- IrPdSi2 (P4/mmm): PET-OMat-S (machine-learned potential) volume per atom 14 A^3/atom
- LiMg3Mn2Te6 (P1), double counting: fixed, kelvin: 600: PBEsol+DMFT at 600 K with a fixed double counting, paramagnetic paramagnetic DMFT band gap 0.0 eV, largest long-time local moment (z component, paramagnetic DMFT) 4.3 Bohr magnetons, largest DMFT instantaneous local moment m_inst along the spin quantisation axis 4.41 Bohr magnetons
- antifluorite lithium selenide: r2SCAN meta-GGA calculated band-gap energy 3.5 eV
- θ-alumina (C2/m): revPBE+D3(BJ) calculated minimum direct band gap 4.959 eV; vs experiment: Al2O3 (R-3c): band gap = 9.6 eV (XPS valence edge plus core-level electron energy loss onset)
- BiSbSTe2 (R3m), atomically thin sheet, 3L: HSE06@PBE calculated minimum direct band gap 0.614 eV
- NiSi2 (nickel disilicide) (Fm-3m): r2SCAN meta-GGA lowest q = 0 optical phonon frequency ν_opt (minus sign if imaginary) 318.1 cm-1, electron-phonon interaction constant lambda 0.269, electronic mean free path at room temperature 14.25 nm
- TaNb (Pm-3m): r2SCAN meta-GGA electrical resistivity at 300 K 16 uOhm cm; vs experiment: Nb0.5Ta0.5 (alloy, Im-3m): resistivity = 16.66 μΩ cm (300 K, drawn wire)
- Th3N4 (R-3m): r2SCAN meta-GGA volume per atom 17 A^3/atom; vs experiment: volume = 16.94 Å³/atom (diffraction)
- Cr2RuO6 (Cmmm): GGA-PBE bulk modulus B 232 GPa
- NbGa2Al (I4/mmm): isotropic Eliashberg theory in r2SCAN T_c obtained from the isotropic Eliashberg equations with the r²SCAN functional 0.0 K
- Sc2CF2 (P-3m1): r2SCAN+D4 theoretical density 3.78 g cm⁻³, E_compound − E_competing phases -105 meV per atom
- Tb3HO4 (P-6m2): r2SCAN meta-GGA formation energy -3.2 eV per atom
- KErBr4 (P2/c): HSE06 hybrid DFT (remark: 4f levels left out) calculated smallest direct gap 5.65 eV
- FeRh3 (Pm-3m): r2SCAN meta-GGA theoretical density 11.22 g cm⁻³, total DOS at the Fermi energy 0.894 per eV per atom
- Eu3IF5 (P-6m2): r2SCAN+U, with Eu²⁺ and U = 5 eV lowest empty 4f level in r2SCAN+U 12.1 eV, energy position of the topmost occupied 4f state from r²SCAN+U 1.6 eV
- LiTeF5 (C2): r2SCAN meta-GGA theoretical density 3.68 g cm⁻³, E_coh 3.69 eV per atom
- InBN2 (P-4m2), -0.5% biaxial strain in the (001) plane: GGA-PBE volume per atom 10 A^3/atom
- NbMo2C (I4/mmm): r2SCAN meta-GGA calculated band-gap energy 0.0 eV
- NaInO2 (sodium indate) (R-3m), +1% axial strain along [0001] at fixed cross-section: DFT-LDA strain energy 0.594 meV per atom, applied uniaxial stress (σ > 0 for tension) 1.574 GPa
- InGaAlP3 (P3m1): PET-OMAD-S+D3(BJ) (machine-learned potential) (remark: without LO-TO splitting) highest Γ-point phonon frequency 443 cm-1
- Ba3N4 (C2): r2SCAN+rVV10 theoretical density 4.51 g cm⁻³, E_coh 4.36 eV per atom, total DOS at the Fermi energy 0.60 per eV per atom
- RhCuIn2 (P4/mmm): r2SCAN meta-GGA in-plane ρλ product 13.20 10⁻¹⁶ Ω m², (ρλ)_c 9.025 10⁻¹⁶ Ω m²
- SnSiCS, atomically thin sheet, bilayer, 180° twist, Sn on top of S: PBE+D3(BJ) (remark: doubtful) EA 3.5 eV
- KPdF3 (Pnma): r2SCAN meta-GGA calculated band-gap energy 1.9 eV
- Σ5(310) GB in W with two B solutes: GGA-PBE grain boundary energy -2.16 J/m2, grain boundary embrittling potency -0.750 eV per solute, segregation energy of the least strongly bound solute atom -4.31 eV, excess free volume per unit boundary area 0.463 Å
- Mn2Rh3TiTe3 (Imm2): r2SCAN+rVV10 theoretical density 8.15 g cm⁻³, E_compound − E_competing phases 10 meV per atom, E_coh 4.70 eV per atom, total DOS at the Fermi energy 0.24 per eV per atom
- Ag3V2F14 (P3): r2SCAN+U (remark: the magnetic order is undecided) site magnetic moment (max.) 0.34 Bohr magnetons, magnetization 0.04 T, magnetic energy difference ΔE = E_other − E_FM (lowest-energy other order) 0.0 meV per magnetic atom
- 2 nm thick TiN with Σ5(210) grain boundaries decorated with both Al and C: GGA-PBE dissolution energy of Cu 0.768 eV, activation energy for copper migration 0.809 eV, grain boundary energy 1.64 J/m2
- ZnC2PH6Cl (P21/c): the Bethe-Salpeter equation (on r2SCAN's bands) E_b^BSE (lowest singlet exciton) 0.758 eV, first bright exciton energy above S_1 254 meV, energy spacing from the lowest singlet exciton (S_1) to the first nondark one 64 meV, total oscillator strength of the first bright excitonic transition 0.15 per nm³, lowest bright exciton oscillator strength for optimally polarised light 0.4 per nm³, singlet–triplet energy gap ΔE_ST 389.7 meV
- DyCuOSe (P4/nmm): r2SCAN meta-GGA theoretical density 8.19 g cm⁻³, E_compound − E_competing phases 9 meV per atom
- MnCoSi (Ima2): r2SCAN meta-GGA site magnetic moment (max.) 3.32 Bohr magnetons, magnetization 1.35 T, magnitude of the spin polarisation of the Fermi-level density of states 35 %, magnetic energy difference ΔE = E_other − E_FM (lowest-energy other order) 125 meV per magnetic atom; vs experiment: MnCoSi (Pnma): ordered moment = 2.6 μB (for Mn, 4.2 K, neutron diffraction)
- Cs2NaBiCl6 (cesium sodium bismuth chloride) (Fm-3m), keeping the Cs2AgBiCl6 lattice: PBE0@PBE calculated band-gap energy 5.4 eV; vs experiment: unstrained Cs2NaBiCl6 (Fm-3m): optical gap = 3.42 eV (UV-vis absorption)